DFT results

Task: estimate the r2SCAN meta-GGA result for Sr8In3 (P-1).
Answer: formation energy relative to the convex hull 2 meV atom⁻¹, crystal binding energy relative to isolated atoms 2.33 eV per atom, total density of states (TDOS) at EF 0.21 per eV per atom, unenhanced Sommerfeld coefficient γ 5.5 mJ/(mol K²) and ρ 3.86 g/cm³

Q: What does r2SCAN meta-GGA give for Ca3Cu2O4Cl2 (I4/mmm)?
A: The phonon contribution to the entropy (T = 50 K) is 14 J/(mol K), the phonon contribution to the entropy (T = 100 K) is 69 J/(mol K), the phonon contribution to the entropy (T = 200 K) is 185 J/(mol K), the phonon contribution to the entropy (T = 298 K) is 273 J/(mol K), the phonon contribution to the entropy (T = 600 K) is 449 J/(mol K) and the phonon contribution to the entropy (T = 1000 K) is 585 J/(mol K).

Q: What does r2SCAN, harmonic give for Ta3W2B12 (R-3m)?
A: The S_vib(298 K, r2SCAN) is 250 J/(mol K), the ω_max(Γ) (r2SCAN, no LO-TO splitting) is 955 cm-1, the most negative vibrational frequency with the r2SCAN meta-GGA (0 if all frequencies are real) is 0 cm-1, the lowest zone-center optical phonon frequency from r2SCAN (imaginary modes shown as negative) is 57 cm-1, the average phonon frequency (r2SCAN) is 484 cm-1 and the ZPVE (r²SCAN) is 90.0 meV atom⁻¹.

Q: What does r2SCAN meta-GGA give for V4Ru5Ir (C2/m)?
A: The formation energy relative to the convex hull is 33 meV atom⁻¹, the crystal binding energy relative to isolated atoms is 6.05 eV per atom, the total density of states (TDOS) at EF is 0.65 per eV per atom, the unenhanced Sommerfeld coefficient γ is 15.2 mJ/(mol K²), the ρ is 11.07 g/cm³ and the formation energy per atom including spin-orbit coupling is -0.321 eV per atom.

Task: estimate the PBEsol+DMFT result for TaTiMn4B2 (Amm2) (+0.8% uniaxial strain along [100]).
Answer: γ 32.744 mJ/(mol K²)

Task: estimate the PBEsol+DMFT at 600 K with a fixed double counting result for CoIn4 (Im-3m).
Answer: magnetic-ion contribution to the states at the poorer edge of the DMFT gap (0 if there is no gap or a wide band sets it) 0.00 % and electronic heat capacity coefficient by DMFT 14.45 mJ/(mol K²)

Task: estimate the r2SCAN meta-GGA result for CrPd4Au2 (P1).
Answer: formation energy relative to the convex hull 29 meV atom⁻¹, crystal binding energy relative to isolated atoms 3.94 eV per atom, total density of states (TDOS) at EF 0.90 per eV per atom, unenhanced Sommerfeld coefficient γ 14.77 mJ/(mol K²), ρ 13.25 g/cm³ and formation energy per atom including spin-orbit coupling -0.126 eV per atom

Task: estimate the r2SCAN meta-GGA result for Ba6Sr2Mg (C2/m).
Answer: formation energy relative to the convex hull 15 meV atom⁻¹, crystal binding energy relative to isolated atoms 1.97 eV per atom, total density of states (TDOS) at EF 0.69 per eV per atom, unenhanced Sommerfeld coefficient γ 14.67 mJ/(mol K²) and ρ 3.18 g/cm³

Task: estimate the r2SCAN+U result for MnFeSi2O6 (C2/c).
Answer: phonon contribution to the entropy (T = 50 K) 10 J/(mol K), phonon contribution to the entropy (T = 100 K) 40 J/(mol K), phonon contribution to the entropy (T = 200 K) 108 J/(mol K), phonon contribution to the entropy (T = 298 K) 168 J/(mol K), phonon contribution to the entropy (T = 600 K) 305 J/(mol K) and phonon contribution to the entropy (T = 1000 K) 423 J/(mol K)

Q: What does r2SCAN meta-GGA give for AgZnAl (P3m1)?
A: The formation energy relative to the convex hull is 36 meV atom⁻¹, the crystal binding energy relative to isolated atoms is 2.65 eV per atom, the total density of states (TDOS) at EF is 0.22 per eV per atom, the unenhanced Sommerfeld coefficient γ is 1.59 mJ/(mol K²) and the ρ is 7.02 g/cm³.

Q: What does r2SCAN meta-GGA give for BaAu2F8 (I-4)?
A: The phonon contribution to the entropy (T = 50 K) is 64 J/(mol K), the phonon contribution to the entropy (T = 100 K) is 142 J/(mol K), the phonon contribution to the entropy (T = 200 K) is 263 J/(mol K), the phonon contribution to the entropy (T = 298 K) is 350 J/(mol K), the phonon contribution to the entropy (T = 600 K) is 525 J/(mol K) and the phonon contribution to the entropy (T = 1000 K) is 660 J/(mol K).

Task: estimate the r2SCAN meta-GGA result for ScSi3 (Cmcm).
Answer: formation energy relative to the convex hull 113 meV atom⁻¹, crystal binding energy relative to isolated atoms 4.83 eV per atom, total density of states (TDOS) at EF 0.30 per eV per atom, unenhanced Sommerfeld coefficient γ 2.80 mJ/(mol K²) and ρ 3.22 g/cm³

Task: estimate the r2SCAN meta-GGA result for Ca8In (I4/mmm).
Answer: formation energy relative to the convex hull 59 meV atom⁻¹, crystal binding energy relative to isolated atoms 2.23 eV per atom, total density of states (TDOS) at EF 0.69 per eV per atom, unenhanced Sommerfeld coefficient γ 14.58 mJ/(mol K²) and ρ 2.10 g/cm³

Task: estimate the r2SCAN+rVV10 result for Y3Te2Se (C2/m).
Answer: formation energy relative to the convex hull 44 meV atom⁻¹, crystal binding energy relative to isolated atoms 5.17 eV per atom, total density of states (TDOS) at EF 0.38 per eV per atom, unenhanced Sommerfeld coefficient γ 5.34 mJ/(mol K²), ρ 6.12 g/cm³ and formation energy per atom including spin-orbit coupling -1.708 eV per atom

Task: estimate the r2SCAN meta-GGA result for YMgPt4Al2 (R-3m).
Answer: formation energy relative to the convex hull 84 meV atom⁻¹, crystal binding energy relative to isolated atoms 5.55 eV per atom, total density of states (TDOS) at EF 0.43 per eV per atom, unenhanced Sommerfeld coefficient γ 8.08 mJ/(mol K²), ρ 11.6 g/cm³ and formation energy per atom including spin-orbit coupling -1.052 eV per atom

Task: estimate the PBEsol+DMFT result for CsVSe3 (C2221).
Answer: γ 3.045 mJ/(mol K²)

Q: What does r2SCAN meta-GGA give for Ca2Au (C2/m)?
A: The formation energy relative to the convex hull is 35 meV atom⁻¹, the crystal binding energy relative to isolated atoms is 3.14 eV per atom, the total density of states (TDOS) at EF is 0.73 per eV per atom, the unenhanced Sommerfeld coefficient γ is 5.13 mJ/(mol K²), the ρ is 4.96 g/cm³ and the formation energy per atom including spin-orbit coupling is -0.622 eV per atom.

Task: estimate the r2SCAN meta-GGA result for La2NiIr (P21/m).
Answer: formation energy relative to the convex hull 12 meV atom⁻¹, crystal binding energy relative to isolated atoms 5.47 eV per atom, total density of states (TDOS) at EF 0.55 per eV per atom, unenhanced Sommerfeld coefficient γ 5.16 mJ/(mol K²), ρ 9.36 g/cm³ and formation energy per atom including spin-orbit coupling -0.546 eV per atom

Q: What does r2SCAN meta-GGA give for Zr3Tc2Cu (P4/mmm)?
A: The formation energy relative to the convex hull is 0.0 meV atom⁻¹, the crystal binding energy relative to isolated atoms is 5.94 eV per atom, the total density of states (TDOS) at EF is 0.73 per eV per atom, the unenhanced Sommerfeld coefficient γ is 10.32 mJ/(mol K²) and the ρ is 8.38 g/cm³.

Task: estimate the r2SCAN meta-GGA result for Au8Ga (I4/mmm).
Answer: formation energy relative to the convex hull 36 meV atom⁻¹, crystal binding energy relative to isolated atoms 3.37 eV per atom, total density of states (TDOS) at EF 0.30 per eV per atom, unenhanced Sommerfeld coefficient γ 6.39 mJ/(mol K²), ρ 17.5 g/cm³ and formation energy per atom including spin-orbit coupling -0.017 eV per atom

Task: estimate the r2SCAN+U result for MnTiO3-I.
Answer: volume V at room temperature 11.04 Å³/atom, density at room temperature 4.54 g/cm³, static bulk modulus 173 GPa, B(0 K) 169 GPa, B(300 K) 166 GPa and Cp at room temperature 97.5 J/(mol K)
In experiments on it, the volume is 10.89 Å³/atom (diffraction), the density is 4.54 g/cm³ (298 K), the bulk modulus is 170 GPa and the heat capacity is 23.93 cal/(mol K) (MnTiO3 I, ilmenite, 298.15 K).

Task: estimate the PBEsol+DMFT result for the FeGaGe (010) surface (Fddd) (4.3 Å thick film).
Answer: γ 59.34 mJ/(mol K²)

Task: estimate the r2SCAN meta-GGA result for Pu3Al (Pm-3m).
Answer: formation energy relative to the convex hull 0.0 meV atom⁻¹, crystal binding energy relative to isolated atoms 3.65 eV per atom, total density of states (TDOS) at EF 0.66 per eV per atom, unenhanced Sommerfeld coefficient γ 6.20 mJ/(mol K²), ρ 12.58 g/cm³ and formation energy per atom including spin-orbit coupling -0.273 eV per atom
When Pu3Al (phase not stated) is measured, the density is 13.459 g/cm³ (X-ray density).

Task: estimate the PBEsol+DMFT result for the TaNi3 (0001) surface (P63/mmc) (8.5 Å thick film).
Answer: γ 6.756 mJ/(mol K²)